Values from experiment

| formula | unit cell volume [Å³], lab-measured |
|---|---|
| ZrGePt (Pnma, 12 atoms per cell, 295 K, diffraction) | 202.9 |
| KCrS2 (F5_1, R-3m, hexagonal axes, 12 atoms per cell) | 240.1 |
| ThB6 (CaB6 type, Pm-3m, Z = 1, 1485 K, high-temperature X-ray diffraction) | 71.42 |
| BaBe2Si2O7 (Pnma, Z = 4, diffraction) | 537.5 |
| Ba2Mn2Si2O9 (Pbca, Z = 8, 293 K, diffraction) | 1683 |
| LiCo6Ge6 (P6/mmm, 13 atoms per cell, diffraction) | 170.6 |
| Cs2MnNiF6 (12L elpasolite, Cs2NaCrF6 type, R-3m, hexagonal axes, 60 atoms per cell) | 998.7 |
| C5H5ON5 (P21/c, 64 atoms per cell, 293 K, diffraction) | 611.2 |